Computed values

CeCo4B4-type YRh4B4 | isotropic Eliashberg theory in PBEsol | superconducting critical temperature Tc from the isotropic Eliashberg equations: 12.3 K; vs lab value: superconducting temperature = 10.8 K (CeCo4B4 type)
tetragonal NdZn2Ge2 (space group No. 139) | isotropic Eliashberg theory in r²SCAN | superconducting critical temperature Tc from the isotropic Eliashberg equations: 4.2 K
tetragonal SrSi2 | isotropic Eliashberg theory in PBEsol | superconducting critical temperature Tc from the isotropic Eliashberg equations: 0.2 K; vs lab value: superconducting temperature = 3.1 K
Mo7Tc (space group Im-3m), spin-orbit: if heavy | isotropic Eliashberg theory in r²SCAN | superconducting critical temperature Tc from the isotropic Eliashberg equations: 10.0 K
cubic antiperovskite Ni3ZnN | isotropic Eliashberg theory in PBEsol | superconducting critical temperature Tc from the isotropic Eliashberg equations: 11.2 K; vs lab value: superconducting temperature = 3 K (cubic anti-perovskite)
ScTe (space group P4/nmm) | isotropic Eliashberg theory in PBEsol | superconducting critical temperature Tc from the isotropic Eliashberg equations: 0.3 K
rhombohedral NdTh (space group No. 166) | isotropic Eliashberg theory in r²SCAN | superconducting critical temperature Tc from the isotropic Eliashberg equations: 5.3 K